Calculated properties

DFT-LDA run on gamma-TiAl finished: lowest q = 0 optical phonon frequency ν_opt (minus sign if imaginary) = 275.0 1/cm
DFT (PBE) run on NaCaAsO4 (Pnma, #62), (001) in-plane biaxial strain of +4.5%, no out-of-plane cell relaxation finished: lowest q = 0 optical phonon frequency ν_opt (minus sign if imaginary) = 69.99 1/cm
DFT (PBE) run on TaNbC2 (P-4m2, #115) finished: lowest q = 0 optical phonon frequency ν_opt (minus sign if imaginary) = 130.0 1/cm
DFT (PBEsol) run on YMgGe (P63/mmc, #194) finished: lowest q = 0 optical phonon frequency ν_opt (minus sign if imaginary) = 74.38 1/cm
DFT (PBEsol) run on AuCd (P63/mmc), on the lattice of AuSn finished: lowest q = 0 optical phonon frequency ν_opt (minus sign if imaginary) = 75.94 1/cm, phonon contribution to the basal-plane electrical resistivity at 300 K = 6.093 uOhm cm, c-axis ρe-ph at 300 K = 6.781 uOhm cm, electron-phonon coupling constant λ = 0.287, 300 K electron mean free path = 21.68 nm
GFN1-xTB (tight binding) run on wurtzite AgI, under 4 GPa finished: lowest q = 0 optical phonon frequency ν_opt (minus sign if imaginary) = 20.30 1/cm
CHGNet 0.3.0 (machine-learned potential) run on Sr3HfZrO7 (I4mm) finished: lowest q = 0 optical phonon frequency ν_opt (minus sign if imaginary) = -88.51 1/cm
PET-OMAD-S+D3(BJ) (machine-learned potential) run on In2SeS (R3m, #160) finished: lowest q = 0 optical phonon frequency ν_opt (minus sign if imaginary) = 54.89 1/cm, lattice thermal conductivity at 300 K, averaged over x, y and z = 6.690 W/mK, lattice thermal conductivity κ⊥ (normal to c) at 300 K = 8.963 W/mK, c-axis lattice thermal conductivity at 300 K = 2.142 W/mK, lattice thermal conductivity (κxx + κyy + κzz)/3 at 300 K with one isotope per element = 6.793 W/mK
DFT-LDA run on VZn3 (Pm-3m, #221), under 8 GPa finished: lowest q = 0 optical phonon frequency ν_opt (minus sign if imaginary) = 178.4 1/cm
SevenNet-l3i5+D3(BJ) (machine-learned potential) run on Janus SnSSe, (0001) biaxial strain, ε = +3% finished: lowest q = 0 optical phonon frequency ν_opt (minus sign if imaginary) = 114.6 1/cm
r2SCAN meta-GGA run on HfVCSi (P4/mmm, #123) finished: lowest q = 0 optical phonon frequency ν_opt (minus sign if imaginary) = -264.2 1/cm
PW91 run on ScGaAl2N4 (P-42m, #111) finished: lowest q = 0 optical phonon frequency ν_opt (minus sign if imaginary) = 206.2 1/cm
r2SCAN meta-GGA run on Pd2GeSi (P4/mmm) finished: lowest q = 0 optical phonon frequency ν_opt (minus sign if imaginary) = -32.53 1/cm
MACE-MPA-0 (machine-learned potential) run on Sr2TiRuO6 (I4/m, #87) finished: lowest q = 0 optical phonon frequency ν_opt (minus sign if imaginary) = 16.08 1/cm
MACE-MPA-0 (machine-learned potential) run on CdZn5S3Se3 (P3m1, #156) finished: lowest q = 0 optical phonon frequency ν_opt (minus sign if imaginary) = 30.74 1/cm
Stillinger-Weber (force field) run on ZnTe, (001) biaxial strain, ε = +1.6% finished: lowest q = 0 optical phonon frequency ν_opt (minus sign if imaginary) = 274.5 1/cm
DFT (PBEsol) run on GaAlN2 (P3m1, #156), +1% [11-20] uniaxial strain finished: lowest q = 0 optical phonon frequency ν_opt (minus sign if imaginary) = 181.0 1/cm, mean clamped-ion dielectric constant = 5.143, isotropically averaged refractive index n(λ → ∞) = 2.268; vs observed: Al0.5Ga0.5N (alloy, P63mc): electronic permittivity = 4.4 (film, in the basal plane, infrared ellipsometry)
DFT (PBEsol) run on cubic ReO3 (Pm-3m), at 20 GPa finished: lowest q = 0 optical phonon frequency ν_opt (minus sign if imaginary) = 362.4 1/cm
SevenNet-0 (machine-learned potential) run on Sc2GaBiO6 (Cm, #8) finished: lowest q = 0 optical phonon frequency ν_opt (minus sign if imaginary) = -52.50 1/cm
DFT (PBEsol) run on Ag2CuIn (P-6m2, #187) finished: lowest q = 0 optical phonon frequency ν_opt (minus sign if imaginary) = 50.73 1/cm
SevenNet-0 (machine-learned potential) run on NaLiGe4O6 (P-3m1) finished: lowest q = 0 optical phonon frequency ν_opt (minus sign if imaginary) = -273.1 1/cm
DFT (PBEsol) run on GeSnC2 (P-4m2, #115) finished: lowest q = 0 optical phonon frequency ν_opt (minus sign if imaginary) = 167.2 1/cm, lattice thermal conductivity at 300 K, averaged over x, y and z = 119.6 W/mK, lattice thermal conductivity κ⊥ (normal to c) at 300 K = 128.6 W/mK, c-axis lattice thermal conductivity at 300 K = 101.5 W/mK, lattice thermal conductivity (κxx + κyy + κzz)/3 at 300 K with one isotope per element = 240.8 W/mK
DFT (PBEsol) run on TaSiC2 (P-4m2) finished: lowest q = 0 optical phonon frequency ν_opt (minus sign if imaginary) = 187.8 1/cm
DFT (PBEsol) run on In2AsSb (P3m1, #156), under 3 GPa finished: lowest q = 0 optical phonon frequency ν_opt (minus sign if imaginary) = 24.53 1/cm